Computed values

At the r2SCAN with HSE06's shift level, amorphous Si0.606C0.394:H (6 at.% H, 2.329 g/cm3) (remark: a learned potential made the glass; this method failed a lab check: refractive index) shows a refractive index at 633 nm of 3.101.
At the r2SCAN+rVV10 level, Ag2Mg3Br8 (C2/m) shows an electron density of states mass of 0.33 m_e, an effective density of conduction states at 300 K of 4.9e+18 per cm³, a distance to the next conduction band of 1.18 eV, a hole mass of 2.2 m_e, a hole density of states mass of 4.5 m_e and an effective density of valence states at 300 K of 2.4e+20 per cm³.
At the r2SCAN+rVV10 level, AgAlI4 (Pnma) shows a formation energy of -0.60 eV per atom.
According to r2SCAN+SOC, FeAsP (Pmn21) has a r2SCAN gap with the coupling of 0.40 eV.
At the HSE06 level, MnCmO4 (I41/amd) shows a sizes of the largest moments within atomic spheres (Cm) of 6.45 μB and a sizes of the largest moments within atomic spheres (Mn) of 1.60 μB.
At the HSE06 level, YNiB2 (Amm2) (+1.5% uniaxial strain along [100]) shows a lowest optical phonon at the zone centre (negative if imaginary) of 140.5 cm⁻¹.
According to r²SCAN, Hf3IrCu2Al3 (P-62m) has a permittivity at 633 nm (ε1) of 3.7 and a permittivity at 633 nm (ε2) of 19.
Experiment gives CdAs2 (I4122) a static permittivity of 17 (in the basal plane, 295 K, far-infrared reflectivity). According to r2SCAN and r2SCAN+rVV10, CdAs2 (I4122) has a static dielectric constant of 17.7.
At the mTASK level, BaSrSc2S6 (Cm) shows a calculated band gap of 3.16 eV.
According to r2SCAN+rVV10 with HSE06 band edges, tetragonal MgF2(110) grown on hexagonal CdS(10-10) has a valence offset (film less substrate) of -4.11 eV and a conduction offset (film less substrate) of 3.33 eV.
At the r2SCAN+U level, Mn(SO2)2(AsF6)2 (Fdd2) shows an elastic constant (C44) of 7.1 GPa, an elastic constant (C55) of 7.0 GPa and an elastic constant (C66) of 10.1 GPa.
According to r²SCAN, Ca2NiN2 (C2/m) has a plasma frequency of 0.33 eV, a rms Fermi velocity of 1.15 ×10⁵ m/s, a resistivity times mean free path of 564 ×10⁻¹⁶ Ω m², a lowest plasma frequency of 0.28 eV, a highest plasma frequency of 0.38 eV and a resistivity times mean free path along best axis of 449 ×10⁻¹⁶ Ω m².
According to vdW-DF-C09, MgAl2TiO6 (P-3m1) (remark: doubtful: it includes the strain energy of another functional's geometry) has a formation energy of -3.13 eV per atom.
At the r2SCAN+rVV10 level, FeBi (P6/mmm) shows a largest atomic moment of 3.00 μB, a magnetisation of 0.00 T, a size of the spin polarisation at Fermi level of 0.00 % and a lead of parallel spins over the best other order of -47 meV per magnetic atom.
According to r2SCAN+rVV10, hexagonal Mg(0001) grown on orthorhombic RuB2(100) has a work of separation of 2.44 J/m², a shortest distance across of 2.38 Å and a contact potential of -1.24 eV.
At the r²SCAN level, Zn2SnSiAs4(110) (I-4) (terminated by ZnSnAs2 over As, from the bulk band edges) shows a surface electron affinity of 4.11 eV.
At the GGA-PBEsol level, PbHgSeTe (P4mm) shows a volume of 28.3 Å³ per atom.
At the r²SCAN level, NbV3Mo (C2/m) shows a log moment slope with log volume of 12.5 and a hydrostatic bulk modulus of 166 GPa.
At the MACE-MPA-0+D3(BJ) (machine-learned potential) level, CsI2 (C2/m) (+4.5% shear strain between [010] and [100]) shows a lowest optical phonon at the zone centre (negative if imaginary) of 17.92 cm⁻¹.
According to r²SCAN, SrAu10Ge2 (Fmmm) has a resistivity times mean free path along worst axis of 20.9 ×10⁻¹⁶ Ω m².
At the a Pourbaix diagram (r2SCAN, with tabulated energies of ions and oxides) level, alpha-WB (I41/amd) (pH: 7) shows a driving force to decompose in water at pH 7 and 0 V of 1.55 eV per atom, a share of its atoms other than O and H that dissolve or leave as gas at pH 7 and 0 V of 100 % and a volume of the solids with oxygen that it turns into at pH 7 and 0 V, over its own of 0.0.
At the HSE06 level, C14H17N3O4 (P-1) shows a calculated band gap of 3.09 eV.
According to HSE06+D3, Mg2Ga2SeS4 (P-3m1) has a calculated band gap of 1.51 eV.
At the r2SCAN+rVV10 with HSE06 band edges level, cubic ZnSe(110) grown on cubic MgTe2(110) shows a valence offset (film less substrate) of -0.409 eV and a conduction offset (film less substrate) of 0.190 eV.